Within rSCAN, wurtzite MgTe is found to have an atomic volume of 33.8 Å3/atom. Measurements on it find a volume of 32.42 Å³/atom (diffraction).
Within r2SCAN meta-GGA, elpasolite Rb2NaGaF6 is found to have a formation enthalpy of -3.09 eV/atom.
Within DFT (PBEsol), HgZn2Te3 (I-4m2) is found to have a bulk modulus B of 47 GPa.
the Al2PAs (11-20) surface (R3m) (t_film = 3.9 Å) was studied in HSE03, where its calculated energy band gap equals 2.61 eV.